Computed values

According to r²SCAN+U ΔSCF, scaled to measurement, Ba3Ga2N4 (Pnna) has an estimated E_abs (Ce³⁺, lowest 4f→5d) of 2.31 eV.
At the r²SCAN+U ΔSCF, scaled to measurement level, LaLu(BO3)2 (R-3) shows an estimated E_abs (Ce³⁺, lowest 4f→5d) of 3.78 eV.
At the PBEsol ΔSCF, scaled to measurement level, Cs2NaAcH6 (Fm-3m) (remark: in a strongly distorted host) shows an estimated E_abs (Ce³⁺, lowest 4f→5d) of 2.35 eV.